Simulation summary

crystal & symmetry & system & lab value & method & remark & result \\
\hline
PtRh$_{2}$Cu & Cmmm, no. 65 & - & - & HSE03 & - & lowest optical phonon at the zone centre (negative if imaginary) 98.13 cm⁻¹ \\
indium gallium aluminum phosphide InGaAl3P5 & R3m, rhombohedral & +3.6% equibiaxial strain in (0001), other strain components zero & - & DFT (PBEsol) & - & hole mass (harmonic mean over directions) 0.281 m_e; energy relative to the unstrained cell 31.28 meV/atom; mean in-plane stress, positive in tension 6.095 GPa \\
Mg$_{5}$HfPd$_{6}$ & Immm, no. 71 & - & - & DFT (r2SCAN) & - & volume 16.2 Å³ per atom \\
Cu$_{2}$Al$_{2}$Te$_{3}$S & C2, no. 5 & - & - & a thermal average over PBEsol's bands (fitted to HSE06's, with spin-orbit coupling) & - & holes' conductivity mass on HSE06's bands 0.523 mₑ \\
orthorhombic copper metagermanate & - & biaxially strained by -0.5% in the (001) plane & unstrained CuGeO3 (Pmma): volume = 11.98 Å³/atom (diffraction) & rVV10 & not the ground state & volume 12.3 Å³ per atom \\
CdSnGeAsP & P1 & holes & - & r2SCAN with spin–orbit coupling & The undoped crystal's own electrons and holes change the coefficient by 10 μV/K or more up to 10²⁰ per cm³ at 300 K, up to 10²⁰ at 600 K and up to 10²⁰ at 900 K, and the second set's often at heavier doping and lower temperature too. Those values, of which some even have their sign reversed, hang on the overlap, and on giving electrons and holes the same relaxation time. r2SCAN can close a real gap. HSE06 gives these bands a gap of 0.04 eV & highest power factor over relaxation time (with a coefficient of at least 100 microvolt per K, 900 K) 39 ×10¹⁰ W/(m K² s) \\
MgZn$_{3}$SeTe$_{2}$S & Pm, no. 6 & - & - & DFT-LDA & doubtful: the gap is so narrow that the bands may be inverted & hole mass (harmonic mean over directions) 0.213 m_e \\
LaMgCu$_{2}$Zn$_{2}$ & P-3m1, no. 164 & - & - & DFT (r2SCAN) & - & absorption of a small sphere in water (400 to 700 nm) 21 μm²/μm³; absorption of a small sphere in water (700 to 1350 nm) 4.1 μm²/μm³ \\
BaYZrPdAu & Cmcm, no. 63 & - & - & DFT (r2SCAN) & - & density 7.11 g/cm³; energy above competing phases 71 meV/atom; cohesive energy 4.50 eV/atom; states at Fermi level 0.85 per eV per atom \\
MgZnSe2 & Pmn21 & at 600 K & - & r2SCAN+rVV10 & - & lattice thermal conductivity within one 100 nm grain (a) 4.0 W/(m K); lattice thermal conductivity within one 100 nm grain (b) 3.2 W/(m K); lattice thermal conductivity within one 100 nm grain (c) 3.2 W/(m K) \\
orthorhombic stannous selenide & Pnma, no. 62 & - & - & r2SCAN+rVV10 & - & elastic constant (C11) 56.3 GPa; elastic constant (C12) 12.1 GPa; elastic constant (C13) 17.5 GPa; elastic constant (C22) 76.6 GPa; elastic constant (C23) 31.7 GPa; elastic constant (C33) 34.7 GPa \\
C$_{8}$H$_{12}$N$_{2}$S$_{4}$ & P2$_{1}$/c, no. 14 & - & - & r2SCAN+rVV10 shifted to the HSE06 gap & - & onset of direct absorption at 1 per μm 4.86 eV; theoretical onset above band gap 0.00 eV; onset of direct absorption at 10 per μm 4.96 eV; direct absorption at 589 nm 0.00 per μm; efficiency of an ideal solar cell 0.5 μm thick by direct absorption 0.0 % \\
ScGaO$_{2}$ & P2$_{1}$/c, no. 14 & - & - & PET-MAD, harmonic, on a structure that the potential relaxed and DFT didn't & - & lowest optical phonon at Γ (negative if imaginary) by a learned potential 29 cm⁻¹; highest phonon at Γ without the LO shift by a learned potential 704 cm⁻¹; lowest phonon among the waves that double the cell (negative if imaginary) by a learned potential 12 cm⁻¹; most imaginary phonon (negative, or 0 if there is none) by a learned potential 0 cm⁻¹; top of the phonon spectrum by a learned potential 711 cm⁻¹; mean phonon frequency by a learned potential 327 cm⁻¹ \\
Cd$_{3}$Se$_{2}$S & Cc, no. 9 & Li$_\text{Cd}$, 4a site at x = 0, y = 0.08, z = 0, growth conditions giving the lowest defect formation energy & - & r2SCAN+rVV10 with HSE06 band edges & - & formation energy with Fermi level at valence band top (charge +1) 1.55 eV; formation energy with Fermi level at valence band top (charge 0) 1.23 eV; formation energy with Fermi level at valence band top (charge -1) 1.30 eV \\
monoclinic HfO2 & P21/c & In on Hf's site next to interstitial Li & - & hybrid DFT (HSE06) & some electrons of In_Hf–Li_i(-2) may be the host's own; some electrons of Li_i(-1) may be the host's own & binding energy (positive if they attract) (Fermi level at the conduction band's bottom) 0.28 eV \\
Na$_{8}$OI$_{3}$Br$_{3}$ & R-3m, no. 166 & - & - & r2SCAN with spin–orbit coupling & - & valence spin splitting 0.00 meV; valence spin splitting coefficient α 0.00 eV Å; conduction spin splitting 0.00 meV; conduction spin splitting coefficient α 0.00 eV Å \\